The element iridium (Ir) has an electron affinity of 151 kJ/mol.

Copper (Cu) has an electron affinity of 119 kJ/mol.

The electron affinity of germanium (Ge) is 119 kJ/mol.

Calcium (Ca) has an electron affinity of 2.4 kJ/mol.